| composition | conventional cell volume [Å³], experimental |
|---|---|
| Ba4Bi3 (I-43d, Z = 4, single crystal, single-crystal X-ray diffraction) | 1174 |
| AgAlSe2 (chalcopyrite, I-42d, 16 atoms per cell) | 380.6 |
| CO2 (Pa-3, Z = 4) | 177.5 |
| Ho2O3 (I213, Z = 16, diffraction) | 1184 |
| CoSi (FeSi type (B20), P213, 8 atoms per cell, X-ray diffraction) | 87.94 |
| Fe3Ge (DO19 (Ni3Sn type), P63/mmc, Z = 2, powder, X-ray diffraction) | 97.88 |
| Bi12TiO20 (γ, bcc sillenite, I23, Z = 2) | 1054 |
| H9C6S3I (P-1, 38 atoms per cell, 200 K, diffraction) | 527 |
| NaPr2IrO6 (P21/c, Z = 2, diffraction) | 260.7 |
| Re (P63/mmc, 2 atoms per cell, 293 K) | 29.41 |
| GaHO2 (Pnma, Z = 4, 293 K, diffraction) | 131.5 |
| Ca3PI3 (I4132, 56 atoms per cell, diffraction) | 1868 |
| NiBi (NiAs type, P63/mmc, 4 atoms per cell, composition may deviate from nominal) | 76.89 |
| K2TcBr6 (K2PtCl6 type, Fm-3m, Z = 4) | 1115 |
| Sm4CdPt (F-43m, 96 atoms per cell, Guinier powder X-ray diffraction) | 2678 |
| ScP2H7CNO8 (P2/c, Z = 4, 173 K, diffraction) | 738.5 |
| Lu2CoB6 (Pbam, 36 atoms per cell, diffraction) | 355.3 |
| CeIrSb (orthorhombic epsilon-TiNiSi type, Pnma, Z = 4, powder) | 266.8 |
| Y3Co13B2 (P6/mmm, 18 atoms per cell, 295 K, X-ray powder diffraction) | 235.6 |
| Sn2S3 (Pnma, 20 atoms per cell, diffraction) | 466.9 |
| C4H4O7N6 (P-1, 42 atoms per cell, 100 K, diffraction) | 467.5 |
| Pd17Se15 (cP64, Pm-3m, Z = 2) | 1193 |
| KBe4B3O9 (P2/c, Z = 2, 293 K, diffraction) | 312.6 |
| Sc7Cl12B (R-3, hexagonal axes, Z = 3, single crystal, X-ray diffraction) | 1305 |